First-principles data

Boltzmann equation in r2SCAN+rVV10 predicts that calcium fluoride in Pnma (temperature: 300) has a Tr(κ_L)/3 at room temperature from DFT (r2SCAN) and the Boltzmann transport equation of 3.19 W/m-K. In experiments on CaF2 (Fm-3m), the thermal conductivity is 9.7 W/(m K) (295 K, two-strip method). Boltzmann equation in r2SCAN+rVV10 gives PdPS in Pbcn (temperature: 300) a Tr(κ_L)/3 at room temperature from DFT (r2SCAN) and the Boltzmann transport equation of 22.04 W/m-K, a lowest principal lattice thermal conductivity at room temperature from the phonon Boltzmann equation with r2SCAN force constants of 3.57 W/m-K, a ratio of the largest to the smallest principal lattice thermal conductivity at room temperature in r2SCAN with van der Waals interactions of 9.4, a mean relative phonon linewidth at room temperature (dispersion-corrected r2SCAN) of 0.6 % and a proportion of κ_L due to wave-like phonon tunnelling at room temperature (Boltzmann equation, r2SCAN) of 0.0 %. Boltzmann equation in r2SCAN+rVV10 gives FeSi-type osmium monosilicide (temperature: 300) a Tr(κ_L)/3 at room temperature from DFT (r2SCAN) and the Boltzmann transport equation of 17.23 W/m-K. Boltzmann equation in r2SCAN predicts that spinel zinc rhodium oxide (temperature: 300) has a Tr(κ_L)/3 at room temperature from DFT (r2SCAN) and the Boltzmann transport equation of 52.31 W/m-K, a smallest principal value of the lattice thermal conductivity tensor at room temperature calculated with the r²SCAN functional of 52.30 W/m-K, an anisotropy factor κ_lat(max)/κ_lat(min) at room temperature from the BTE with the r2SCAN meta-GGA of 1.00, a r2SCAN Boltzmann-equation mean phonon linewidth relative to frequency at room temperature of 0.3 % and a proportion of κ_L due to wave-like phonon tunnelling at room temperature (Boltzmann equation, r2SCAN) of 1 %. Boltzmann equation in r2SCAN+rVV10 gives TaOIBr in C2/m (temperature: 300) a Tr(κ_L)/3 at room temperature from DFT (r2SCAN) and the Boltzmann transport equation of 11.47 W/m-K. Boltzmann equation in r2SCAN predicts that FePSe in P21/c (temperature: 300) has a Tr(κ_L)/3 at room temperature from DFT (r2SCAN) and the Boltzmann transport equation of 29.69 W/m-K and a proportion of κ_L due to wave-like phonon tunnelling at room temperature (Boltzmann equation, r2SCAN) of 0.0 %. Boltzmann equation in r2SCAN gives Rb2Al2O7B2 in P312 (temperature: 300) a Tr(κ_L)/3 at room temperature from DFT (r2SCAN) and the Boltzmann transport equation of 0.99 W/m-K, a lowest principal lattice thermal conductivity at room temperature from the phonon Boltzmann equation with r2SCAN force constants of 0.72 W/m-K, an anisotropy factor κ_lat(max)/κ_lat(min) at room temperature from the BTE with the r2SCAN meta-GGA of 1.56, a mode-averaged phonon linewidth normalized by frequency at room temperature with the r2SCAN meta-GGA of 6.8 % and a relative coherence contribution to the lattice thermal conductivity at room temperature (r2SCAN) of 58 %. Boltzmann equation in r2SCAN predicts that BaB2S4 in I422 (temperature: 300) has a Tr(κ_L)/3 at room temperature from DFT (r2SCAN) and the Boltzmann transport equation of 8.91 W/m-K.